Computed values

Sr5YZn6 (space group Cmmm) by r²SCAN -> E_above_hull 73 meV per atom, cohesive energy 2.01 eV/atom, DOS at the Fermi level 0.65 per eV per atom, bare Sommerfeld coefficient 18.2 mJ/(mol K²), calculated density 4.56 g/cm³
WC-type NbN (space group P-6m2), at 2.5 GPa by PET-OMAD-S (machine-learned potential) -> lowest ω_opt(Γ) (< 0 if imaginary) 512.8 cm^-1, coefficient of linear expansion at 300 K averaged over the three principal axes 5.365 ×10⁻⁶ K⁻¹, linear thermal expansion coefficient perpendicular to the c axis at 300 K 6.219 ×10⁻⁶ K⁻¹, linear thermal expansion coefficient parallel to the c axis at 300 K 3.656 ×10⁻⁶ K⁻¹, Gruneisen gamma at 300 K 1.675, molar heat capacity at constant pressure and 300 K 37.62 J/(mol K); vs measured: NbN (phase not stated) at ambient pressure: linear thermal expansion coefficient = 10.1 10⁻⁶/K (293 to 543 K); NbN (θ) at ambient pressure: heat capacity = 37.5 J/(mol K) (298.15 K)
Y8CO4N3 (space group R-3m) by r²SCAN -> E_above_hull 11 meV per atom, cohesive energy 6.59 eV/atom, DOS at the Fermi level 0.23 per eV per atom, bare Sommerfeld coefficient 8.6 mJ/(mol K²), calculated density 5.96 g/cm³
La6Al2Sn (space group Immm) by r²SCAN -> E_above_hull 72 meV per atom, cohesive energy 4.18 eV/atom, DOS at the Fermi level 0.89 per eV per atom, bare Sommerfeld coefficient 18.99 mJ/(mol K²), calculated density 5.59 g/cm³, energy of formation including the spin-orbit interaction -0.396 eV/atom
Zr2Zn3In3 (space group Pmmm) by r²SCAN -> E_above_hull 10 meV per atom, cohesive energy 3.23 eV/atom, DOS at the Fermi level 0.27 per eV per atom, bare Sommerfeld coefficient 5.12 mJ/(mol K²), calculated density 7.87 g/cm³
CrIrTe (space group Cmcm) by r²SCAN+rVV10 -> E_above_hull 84 meV per atom, cohesive energy 4.89 eV/atom, DOS at the Fermi level 0.46 per eV per atom, bare Sommerfeld coefficient 3.27 mJ/(mol K²), calculated density 10 g/cm³, energy of formation including the spin-orbit interaction -0.267 eV/atom
amorphous As38Ge27Se35 by r²SCAN+rVV10 (remark: a learned potential made the glass) -> S_vib(300 K) 4.63 k_B per atom, zero-point energy 28.5 meV per atom
Si0.63Al0.37O1.232N0.389 glass by r²SCAN+rVV10 (remark: a learned potential made the glass) -> S_vib(300 K) 1.53 k_B per atom, zero-point energy 102 meV per atom
CaZr4(PO4)6 (space group R-3) by r²SCAN -> lattice vibrational entropy at 50 K 49 J/(mol K), lattice vibrational entropy at 100 K 164 J/(mol K), lattice vibrational entropy at 200 K 402 J/(mol K), lattice vibrational entropy at 298 K 609 J/(mol K), lattice vibrational entropy at 600 K 1074 J/(mol K), lattice vibrational entropy at 1000 K 1480 J/(mol K)
niobium diphosphide (NbP2) (space group C2/m), biaxial ε_∥ = -0.5%, (001) plane by PBEsol+DMFT -> Sommerfeld constant 0.330 mJ/(mol K²)
CaAg2Zn (space group Cmcm) by r²SCAN -> E_above_hull 43 meV per atom, cohesive energy 2.54 eV/atom, DOS at the Fermi level 0.38 per eV per atom, bare Sommerfeld coefficient 3.56 mJ/(mol K²), calculated density 6.21 g/cm³
Ti3Mn3GeSi2 (space group P-62m) by r²SCAN -> E_above_hull 26 meV per atom, cohesive energy 4.73 eV/atom, DOS at the Fermi level 0.41 per eV per atom, bare Sommerfeld coefficient 8.73 mJ/(mol K²), calculated density 5.49 g/cm³
CaPd2As2 (space group I4/mmm) by r²SCAN -> superconducting gap Δ 0.18 meV, relative spread of the superconducting gap 66 %, London penetration depth λ_L 50 nm, SC coherence length (ξ) 510 nm, electronic heat capacity coefficient renormalised by electron-phonon coupling 6.6 mJ/(K² mol of formula units), spin-summed Fermi-level DOS 0.35 per eV per atom; vs measured: Sommerfeld coefficient = 6.5 mJ/(mol K²) (from 0.45 to 4.5 K, from the normal-state heat capacity, on a single crystal)
GdCo2SiC (space group Cmcm) by r²SCAN -> E_above_hull 0.0 meV per atom, cohesive energy 5.66 eV/atom, DOS at the Fermi level 0.31 per eV per atom, bare Sommerfeld coefficient 3.60 mJ/(mol K²), calculated density 8.02 g/cm³
cadmium cyanamide (CdCN2) (space group R-3m) by r²SCAN -> coefficient of linear expansion at 300 K averaged over the three principal axes 9.604 ×10⁻⁶ K⁻¹, Gruneisen gamma at 300 K 1.219, molar heat capacity at constant pressure and 300 K 70.00 J/(mol K), standard entropy at 298.15 K 83.24 J/(mol K)
Pa2NHTe2 (space group Ibam) by r²SCAN -> E_above_hull 39 meV per atom, cohesive energy 5.34 eV/atom, DOS at the Fermi level 0.49 per eV per atom, bare Sommerfeld coefficient 6.96 mJ/(mol K²), calculated density 9.78 g/cm³, energy of formation including the spin-orbit interaction -1.275 eV/atom
CaBi2NpO8 (space group Cmmm) by r²SCAN -> E_above_hull 70 meV per atom, cohesive energy 4.92 eV/atom, DOS at the Fermi level 0.15 per eV per atom, bare Sommerfeld coefficient 4.3 mJ/(mol K²), calculated density 7.56 g/cm³, energy of formation including the spin-orbit interaction -2.046 eV/atom
Co4PtNi (space group P6/mmm), under 6 GPa by PBEsol+DMFT -> Sommerfeld constant 175.38 mJ/(mol K²)
LiPt2Al (space group I4/mmm) by r²SCAN -> E_above_hull 0.0 meV per atom, cohesive energy 5.15 eV/atom, DOS at the Fermi level 0.17 per eV per atom, bare Sommerfeld coefficient 1.56 mJ/(mol K²), calculated density 13.2 g/cm³, energy of formation including the spin-orbit interaction -0.981 eV/atom
Nb8Co4SnSb3 (space group Cm), biaxial ε_∥ = -3.6%, (100) plane by PBEsol+DMFT -> Sommerfeld constant 41.41 mJ/(mol K²)
YWN3 (space group C2/c) by a learned potential, quasi-harmonic to first order, at constant pressure, without any electrons' part, on a structure that the potential relaxed and DFT didn't -> MLIP-predicted specific heat at constant pressure at 300 K 91.5 J/(mol K)
YbIn2Se4 (space group Cccm) by r²SCAN+rVV10 -> constant-volume heat capacity at 50 K 83.3 J/(mol K), constant-volume heat capacity at 100 K 134.4 J/(mol K), constant-volume heat capacity at 200 K 161.7 J/(mol K), constant-volume heat capacity at 298 K 168.7 J/(mol K), constant-volume heat capacity at 600 K 172.9 J/(mol K), constant-volume heat capacity at 1000 K 174.3 J/(mol K)
Hf3Zn (space group Pm-3m) by r²SCAN -> E_above_hull 88 meV per atom, cohesive energy 5.20 eV/atom, DOS at the Fermi level 0.57 per eV per atom, bare Sommerfeld coefficient 5.40 mJ/(mol K²), calculated density 12.64 g/cm³, energy of formation including the spin-orbit interaction -0.057 eV/atom
A15-type V3Ge by PBEsol+DMFT -> Sommerfeld constant 24.120 mJ/(mol K²); vs measured: Sommerfeld coefficient = 32.32 mJ/(mol K²) (by relaxation calorimetry, on a polycrystal)